## O3-RhNaO2, biaxially strained by -3% in the (0001) plane
revPBE results
hole conductivity effective mass (directional harmonic mean): 3.437 m_e
E(ε) − E(0): 18.62 meV per atom
direction-averaged in-plane stress σip (positive for tension): -8.627 GPa

## hexagonal ordered Ge0.5Si0.5C (P-6m2), uniaxial strain ∥ [1-100]: -3%
PET-OMat-S+D3(BJ) (machine-learned potential) results
cell volume per atom: 13.7 Å³ per atom

## C15 W2Zr
isotropic Eliashberg theory in PBEsol results
isotropic Eliashberg Tc: 0.0 K
measured: superconducting temperature = 2.16 K

## orthorhombic Y2CaH6 (Immm)
GGA-PBE results
volumetric mass density: 3.40 g/cm3
ΔE vs. competing phases: 14 meV per atom
cohesion energy: 3.30 eV atom⁻¹
DOS at the Fermi level: 0.22 per eV per atom

## HfSiO4 (I41/amd)
HSE results
calculated minimum direct energy gap: 7.68 eV

## hexagonal Co6MoNb (P-6m2)
MACE-MPA-0 (machine-learned potential) results
remark: without LO-TO splitting
top zone-centre optical mode: 258 cm⁻¹

## tetragonal IrRuSi2 (P4/mmm)
SCAN results
cell volume per atom: 12.5 Å³ per atom

## tetragonal Al2InPAs2 (I-4m2), (001) in-plane biaxial strain of +1.5%, no out-of-plane cell relaxation
GGA-PBEsol results
⟨dNN⟩: 2.482 Å
min. Al–1NN distance: 2.436 Å
longest center-to-vertex distance in the Al coordination polyhedron: 2.480 Å

## tetragonal VMnO4 (I41md)
HSE results
Eg (HSE06): 1.39 eV

## monoclinic Ru3Ta3P2 (Pm)
r²SCAN results
density of electronic states g(E) within roughly 0.2 eV on either side of the Fermi level: 0.382 states/eV per atom

## trigonal ordered Ga0.5Al0.5P (P3m1), +2% [0001] uniaxial strain, lateral dimensions fixed
GGA-PBEsol results
E(ε) − E(0): 4.414 meV per atom
axial stress under uniaxial loading (tensile positive): 3.465 GPa

## chalcopyrite GaP0.5As0.5 (I-42d)
GGA-PBEsol results
incompressibility: 77 GPa

## CsN3 (Pnma), (011) surface
r2SCAN+rVV10 results
γ_surf: 0.12 J/m^2

## zinc-blende ZnSe (F-43m), -2.4% uniaxial strain along [001]
GGA-PBE results
cell volume per atom: 24.0 Å³ per atom
measured: unstrained ZnSe (F-43m): volume = 22.55 Å³/atom (diffraction)

## cubic MnRh2Si (Fm-3m)
r²SCAN results
volumetric mass density: 9.12 g/cm3
cohesion energy: 5.44 eV atom⁻¹
DOS at the Fermi level: 0.271 per eV per atom

## monoclinic caesium chromium tribromide (P21/c)
r2SCAN+rVV10 results
largest local moment: 3.52 μB
saturation magnetization: 0.00 T
energy of the lowest non-ferromagnetic order relative to the ferromagnetic state: -2 meV per magnetic atom

## trigonal zinc silicon diphosphide (P3m1)
PET-OMat-S (machine-learned potential) results
cell volume per atom: 19.6 Å³ per atom

## AuInO2 (P63/mmc)
r²SCAN results
magnetization M: 0.00 μ_B/atom

## BaSn5 (P6/mmm), on the lattice of BaAu5
GGA-PBEsol results
density of electronic states g(E) within roughly 0.2 eV on either side of the Fermi level: 0.507 states/eV per atom
unscreened plasma energy averaged over polarisation directions: 6.669 eV
ħω_p,ab: 5.872 eV
ħω_p,c: 8.028 eV
direction-averaged ρλ: 11.44 10⁻¹⁶ Ω m²
ρλ figure of merit for basal-plane transport: 12.80 10⁻¹⁶ Ω m²

## RbCuSe (Cmcm)
r2SCAN+rVV10 results
frequency of the highest optical mode at q = 0 neglecting LO–TO splitting: 317 cm⁻¹
frequency ω of the phonon with the highest Raman intensity: 194 cm⁻¹
Raman efficiency of the most intense line above 50 cm⁻¹: 174.3 10⁻⁹ per cm and steradian
total Raman efficiency S_tot for shifts above 50 cm⁻¹ without LO lines: 320.3 10⁻⁹ per cm and steradian
Raman peak area ratio A_strongest/A_total for non-LO modes above 50 cm⁻¹: 54 %

## tetragonal lithium indate (I41/amd), neutral lithium-on-indium antisite (LiIn), (001) biaxial strain ε = +1.2%, 32-atom cell, relative to the pure elements
r²SCAN results
remark: doubtful: it includes the strain energy of another functional's geometry
defect formation energy: 3.64 eV

## tetragonal Sn2Rh2Ti2Mg (I-42d)
r²SCAN results
magnetization M: 0.00 μ_B/atom

## cubic W3Ta (Pm-3m)
GGA-PBEsol results
remark: without LO-TO splitting
top zone-centre optical mode: 197 cm⁻¹

## trigonal Ni2CaLiP2 (P-3m1)
r²SCAN results
volumetric mass density: 4.39 g/cm3
ΔE vs. competing phases: 32 meV per atom
cohesion energy: 4.16 eV atom⁻¹
DOS at the Fermi level: 0.52 per eV per atom